First-principles data

r2SCAN+rVV10 predicts that C10H18N4O6 (P-1) has an energy above hull of 121 meV/atom, a cohesive energy of 4.58 eV/atom and a density of 1.55 g/cm³. r2SCAN+U gives Ti2V2O7 (P1) an energy above hull of 86 meV/atom and a density of 3.86 g/cm³. DFT (r2SCAN) predicts that BaGeTeO<sub>6</sub> (P-6c2) has an energy above hull of 0.0 meV/atom, a cohesive energy of 4.77 eV/atom, a density of 5.46 g/cm³ and a formation energy with spin-orbit coupling of -1.955 eV/atom. r2SCAN+rVV10 predicts that Bi<sub>2</sub>SeCl<sub>2</sub> (C2/m) has an energy above hull of 47 meV/atom, a cohesive energy of 2.86 eV/atom, a density of 6.21 g/cm³ and a formation energy with spin-orbit coupling of -0.697 eV/atom. DFT (r2SCAN) predicts that niobium oxynitride (P1) has an energy above hull of 25 meV/atom, a cohesive energy of 6.65 eV/atom and a density of 6.32 g/cm³. r2SCAN+rVV10 gives Rb2MgAt4 (I4/mmm) an energy above hull of 46 meV/atom, a density of 5.29 g/cm³ and a formation energy with spin-orbit coupling of -1.111 eV/atom. r2SCAN+U+rVV10 predicts that CuH10As4O16 (P-1) has an energy above hull of 6 meV/atom and a density of 3.39 g/cm³. r2SCAN+U predicts that Ag₂Br₉Cs₃U (P3̄m1) has an energy above hull of 27 meV/atom and a density of 4.76 g/cm³. r2SCAN+rVV10 predicts that TlHgIF<sub>2</sub> (P2<sub>1</sub>/m) has an energy above hull of 38 meV/atom, a cohesive energy of 2.60 eV/atom, a density of 7.75 g/cm³ and a formation energy with spin-orbit coupling of -1.293 eV/atom. r2SCAN+rVV10 gives tin monoxide (Pmn2<sub>1</sub>) an energy above hull of 130 meV/atom, a cohesive energy of 4.49 eV/atom, a density of 5.88 g/cm³ and a formation energy with spin-orbit coupling of -1.324 eV/atom. In the lab, SnO (P4/nmm) shows a cohesive energy of 837.1 kJ/mol, or 4.338 eV per atom (atomisation enthalpy at 298 K) and a formation enthalpy of -285.8 kJ/mol (298 K). In the lab, SnO (tP4, P4/nmm) shows a density of 6.45 g/cm³. DFT (r2SCAN) gives Na<sub>3</sub>Y<sub>3</sub>PtO<sub>8</sub> (R-3m) an energy above hull of 71 meV/atom, a cohesive energy of 5.50 eV/atom, a density of 5.22 g/cm³ and a formation energy with spin-orbit coupling of -2.575 eV/atom. r2SCAN+rVV10 predicts that bismuth tellurochloride (P3m1) has an energy above hull of 0.0 meV/atom, a cohesive energy of 2.84 eV/atom, a density of 6.24 g/cm³ and a formation energy with spin-orbit coupling of -0.641 eV/atom. In the lab, BiTeCl (P63mc) shows a formation enthalpy of -165.2 kJ/mol (298 K, from decomposition vapour pressure data). r2SCAN+rVV10 predicts that C<sub>13</sub>H<sub>13</sub>IO<sub>4</sub>S (P-1) has an energy above hull of 234 meV/atom, a cohesive energy of 4.80 eV/atom, a density of 1.92 g/cm³ and a formation energy with spin-orbit coupling of -0.223 eV/atom. r2SCAN+rVV10 predicts that Rb<sub>3</sub>KTl<sub>2</sub>Br<sub>6</sub> (C2/m) has an energy above hull of 16 meV/atom, a cohesive energy of 3.04 eV/atom, a density of 4.33 g/cm³ and a formation energy with spin-orbit coupling of -1.594 eV/atom. r2SCAN+rVV10 predicts that CsCa<sub>2</sub>Cl<sub>5</sub> (Immm) has an energy above hull of 23 meV/atom, a cohesive energy of 4.18 eV/atom and a density of 2.96 g/cm³. DFT (r2SCAN) predicts that BaYMnS<sub>4</sub> (P-1) has an energy above hull of 98 meV/atom, a cohesive energy of 4.87 eV/atom and a density of 3.98 g/cm³.